First-principles data

With DFT-PBEsol, we obtain for WNi8 (space group I4/mmm, tetragonal) a volume of 11 Å³ per atom.

Calculations on TiRh7 (space group Fm-3m, cubic) with vdW-DF3-opt1 yield a volume of 14 Å³ per atom.

With PET-MAD-S 1.6 (machine-learned potential), we obtain for Sc2InSe (space group R-3m, rhombohedral) a volume of 22 Å³ per atom.

Calculations on Sn3SSeTe (space group Cm) with hybrid DFT (HSE06) yield a volume of 29 Å³ per atom.

Calculations on a random substitutional alloy of As2S1.5Se1.5 (space group P21/c, monoclinic) with r2SCAN+rVV10 yield a volume of 25 Å³ per atom.

With BEEF-vdW, we obtain for η-AuSn4 (space group Ccce, orthorhombic) a volume of 27 Å³ per atom. In experiments on AuSn4 (Aea2), the volume is 24.84 Å³/atom (diffraction).

With DFT-PBEsol, we obtain for Sc2Al3AgSe8 (space group Imm2, orthorhombic) a volume of 23 Å³ per atom.

With DFT (r2SCAN), we obtain for LaYNiPd (space group Amm2, orthorhombic) a volume of 23 Å³ per atom.

With DFT (r2SCAN), we obtain for LiMgCdF6 (space group P42nm, tetragonal) a volume of 12 Å³ per atom.

With r2SCAN+rVV10, we obtain for Sn3S5 (space group P63/mmc, hexagonal) a volume of 24 Å³ per atom.

Calculations on Sr3PoSe2 (space group P-3m1, trigonal) with r2SCAN+rVV10 yield a volume of 33 Å³ per atom.

With DFT (r2SCAN), we obtain for Sr2TmSbO6 (space group P21/c) a volume of 14 Å³ per atom.

Calculations on Y6NiPd (space group Pmc21, orthorhombic) with DFT (r2SCAN) yield a volume of 27 Å³ per atom.

Calculations on Rb3Ca2PbF9 (space group P-3m1, trigonal) with DFT (r2SCAN) yield a volume of 19 Å³ per atom.

With DFT-PBEsol, we obtain for Sc2Ge2O7 (space group Fd-3m, cubic) a volume of 10 Å³ per atom.

With DFT-PBEsol, we obtain for half-Heusler TiCoSb a volume of 16 Å³ per atom.

Calculations on Nb2Co2GaSb (space group I-42d) with DFT (r2SCAN) yield a volume of 16 Å³ per atom.

Calculations on Ta2AlC (space group R3m, rhombohedral) with DFT (r2SCAN) yield a volume of 14 Å³ per atom.

With DFT (r2SCAN), we obtain for Bi12ZnO20 sillenite a volume of 16 Å³ per atom.

With DFT (r2SCAN), we obtain for ordered FePd2Se0.5S1.5 (space group Cm, monoclinic) a volume of 15 Å³ per atom.

Calculations on Mn5Al3 (space group Im-3m, cubic) with DFT (r2SCAN) yield a volume of 14 Å³ per atom.

Calculations on CuZn2Ga (space group Pmm2, orthorhombic) with r2SCAN+rVV10 yield a volume of 14 Å³ per atom.

Calculations on ordered Ni4Sn0.5Ge0.5 (space group C2/m, monoclinic) with BEEF-vdW yield a volume of 13 Å³ per atom.

With DFT (r2SCAN), we obtain for YIrGa3 (space group Pm-3m, cubic) a volume of 17 Å³ per atom.